At the r2SCAN level, BaY$_2$CuO$_5$ (Y211) in Pnma shows a vibrational entropy (50 K) of 14.4 J/(mol K), a vibrational entropy (100 K) of 53.1 J/(mol K), a vibrational entropy (200 K) of 138.6 J/(mol K), a vibrational entropy (298 K) of 207.0 J/(mol K), a vibrational entropy (600 K) of 349.2 J/(mol K) and a vibrational entropy (1000 K) of 460.8 J/(mol K). Experimentally, it has a standard entropy of 209.4 J/(mol K) (orthorhombic Pnma, ceramic, 298 K, integration of measured heat capacity).

At the r2SCAN level, Ca$_8$Ga$_2$Al in Immm shows an energy above hull of 74 meV/atom, a cohesive energy of 2.58 eV/atom, a states at Fermi level of 0.31 per eV per atom, an unenhanced Sommerfeld coefficient of 7.9 mJ/(mol K²) and a density of 2.41 g/cm³.

According to r2SCAN, LaZn$_2$Al$_3$ in P6/mmm has an energy above hull of 58 meV/atom, a cohesive energy of 3.31 eV/atom, a states at Fermi level of 0.49 per eV per atom, an unenhanced Sommerfeld coefficient of 6.90 mJ/(mol K²) and a density of 5.10 g/cm³.

According to r2SCAN, C40 NbSi2 in P6222 has a superconducting gap of 0.034 meV, a London penetration depth of 66 nm, a coherence length of 2100 nm, a Sommerfeld coefficient with phonon enhancement of 3.1 mJ/(K² mol of formula units), a states of both spins at Fermi level of 0.33 per eV per atom and a plasma energy of 3.5 eV. In experiments on it, the Sommerfeld coefficient is 3.45 mJ/(mol K²) (low-temperature specific heat) and the plasma energy is 2.3 eV (optical).

At the PBEsol+DMFT level, FeNi$_3$S$_4$ in P$\bar{4}$3m shows an electronic heat capacity coefficient γ of 25.432 mJ/(mol K²).

According to r2SCAN, Pd$_2$PtAg$_5$ in Immm has an energy above hull of 89 meV/atom, a cohesive energy of 3.52 eV/atom, a states at Fermi level of 0.36 per eV per atom, an unenhanced Sommerfeld coefficient of 6.72 mJ/(mol K²), a density of 11.92 g/cm³ and a formation energy with spin-orbit coupling of 0.016 eV/atom.

At the r2SCAN level, VMoRuPt in Pmmm shows an energy above hull of 61 meV/atom, a cohesive energy of 5.87 eV/atom, a states at Fermi level of 0.73 per eV per atom, an unenhanced Sommerfeld coefficient of 6.88 mJ/(mol K²), a density of 12.89 g/cm³ and a formation energy with spin-orbit coupling of -0.303 eV/atom.

According to r2SCAN, Y$_2$Pd$_3$Ga$_4$ in Cmce has an energy above hull of 51 meV/atom, a cohesive energy of 4.35 eV/atom, a states at Fermi level of 0.48 per eV per atom, an unenhanced Sommerfeld coefficient of 10.08 mJ/(mol K²) and a density of 7.95 g/cm³.

At the r2SCAN+rVV10 level, NdSb$_2$ (neodymium diantimonide) in Cmce (remark: 4f levels left out) shows an energy above hull of 2 meV/atom, a states at Fermi level of 0.25 per eV per atom, an unenhanced Sommerfeld coefficient of 1.77 mJ/(mol K²), a density of 7.34 g/cm³ and a formation energy with spin-orbit coupling of -0.974 eV/atom.

According to r2SCAN+U, Sr$_{10}$CuFe$_4$O$_{20}$ in I4/m has an energy above hull of 4 meV/atom, a states at Fermi level of 0.07 per eV per atom, an unenhanced Sommerfeld coefficient of 5.6 mJ/(mol K²) and a density of 5.36 g/cm³.

At the r2SCAN level, FeCo$_3$Ga$_2$ in P4/mmm shows an isochoric heat capacity (50 K) of 21.6 J/(mol K), an isochoric heat capacity (100 K) of 76.8 J/(mol K), an isochoric heat capacity (200 K) of 124.2 J/(mol K), an isochoric heat capacity (298 K) of 137.4 J/(mol K), an isochoric heat capacity (600 K) of 146.4 J/(mol K) and an isochoric heat capacity (1000 K) of 148.2 J/(mol K).

According to r2SCAN, Co6AlGe in P4/mmm has an energy above hull of 111 meV/atom, a cohesive energy of 4.53 eV/atom, a states at Fermi level of 0.66 per eV per atom, an unenhanced Sommerfeld coefficient of 12.40 mJ/(mol K²) and a density of 8.13 g/cm³.

At the r2SCAN level, InGa$_4$Bi in P6/mmm shows an energy above hull of 168 meV/atom, a cohesive energy of 2.53 eV/atom, a states at Fermi level of 0.41 per eV per atom, an unenhanced Sommerfeld coefficient of 5.76 mJ/(mol K²), a density of 7.23 g/cm³ and a formation energy with spin-orbit coupling of 0.133 eV/atom.

At the r2SCAN level, Co$_2$AlSi$_2$ in P$\bar{3}$m1 shows an energy above hull of 31 meV/atom, a cohesive energy of 4.93 eV/atom, a states at Fermi level of 0.28 per eV per atom, an unenhanced Sommerfeld coefficient of 3.30 mJ/(mol K²) and a density of 5.55 g/cm³.

According to r2SCAN, BaCu$_5$AuP$_2$ in P4/mmm has an energy above hull of 0.0 meV/atom, a cohesive energy of 3.94 eV/atom, a states at Fermi level of 0.22 per eV per atom, an unenhanced Sommerfeld coefficient of 4.77 mJ/(mol K²), a density of 7.83 g/cm³ and a formation energy with spin-orbit coupling of -0.417 eV/atom.

According to PBEsol+DMFT, SrNiGeZn$_2$ in Cmcm has an electronic heat capacity coefficient γ of 4.725 mJ/(mol K²).